{"compound": "PdSn4", "space_group": "No. 68", "method": "r2SCAN", "phonon cutoff frequency [cm⁻¹]": 157, "arithmetic mean of the phonon frequencies [cm⁻¹]": 98, "Θ_D from the first moment of the phonon DOS [K]": 188, "widest phononic band gap [cm⁻¹]": 0, "vibrational energy at 0 K [meV atom⁻¹]": 18.2, "specific heat at constant volume at 298 K [J/(g K)]": 0.210, "observed": "Debye temperature = 230 K (orthorhombic PtSn4-type, single crystal, calorimetric, relaxation calorimetry)"}
{"compound": "Ba3MgTe2O9", "space_group": "No. 164", "method": "r2SCAN", "bulk modulus B [GPa]": 123}
{"compound": "In6P4AsSb", "space_group": "No. 156", "system": "(0001) plane strained biaxially by -3%, remaining dimensions unchanged", "method": "PBEsol", "strain-induced change in total energy [meV atom⁻¹]": 23.17, "mean in-plane stress (negative in compression) [GPa]": -4.812}
{"compound": "AuAl", "space_group": "No. 11", "system": "at T = 300 K", "method": "r2SCAN", "50% thermal conductivity accumulation frequency [cm⁻¹]": 37, "90% thermal conductivity accumulation frequency [cm⁻¹]": 82}
{"compound": "amorphous As28Ge30Se30Si12", "method": "r²SCAN+rVV10", "remark": "a learned potential made the glass; this method failed its lab check; its conductivities tend to be low", "Allen–Feldman thermal conductivity κ_AF at T = 600 K [W/(m·K)]": 0.200}
{"compound": "Ba3Ti3O6(BO3)2", "space_group": "P31m", "system": "no spin", "method": "r2SCAN", "bulk modulus B [GPa]": 120}
{"compound": "Sr6YRh(BO3)6", "space_group": "No. 148", "method": "r2SCAN", "rms atomic displacement of strontium per Cartesian direction at 298 K [Å]": 0.084, "rms atomic displacement of yttrium per Cartesian direction at 298 K [Å]": 0.074, "rms atomic displacement of rhodium per Cartesian direction at 298 K [Å]": 0.062, "rms atomic displacement of boron per Cartesian direction at 298 K [Å]": 0.076, "rms atomic displacement of oxygen per Cartesian direction at 298 K [Å]": 0.091}
{"compound": "Ba9S2Br14", "space_group": "No. 147", "method": "r²SCAN+rVV10", "EFG V_zz (S) [×10²¹ V/m²]": 0.72, "EFG asymmetry parameter η at the S site": 0.00, "modulus of the sulfur nuclear quadrupole coupling e²Qq/h [MHz]": 1.21, "frequency of the uppermost S NQR line [MHz]": 0.604}
{"compound": "Mg2(BO3)F", "space_group": "No. 167", "method": "r2SCAN", "in-plane (ab) electron effective mass [m_e]": 0.65, "electron effective mass along [001] [m_e]": 0.57}
{"compound": "MnNbCo4", "space_group": "No. 216", "system": "1/1 superlattice", "method": "AM05", "remark": "doubtful: it includes the strain energy of another functional's geometry", "E_form [eV/atom]": -0.10}
{"compound": "CsSBr2", "space_group": "No. 5", "method": "r²SCAN+rVV10", "ΔE_hull [meV atom⁻¹]": 67, "cohesive energy E_c [eV/atom]": 2.71, "crystal density [g cm⁻³]": 3.22}
{"compound": "ordered Cs0.75K0.25S", "space_group": "No. 71", "method": "r²SCAN+rVV10", "calculated band gap [eV]": 1.62}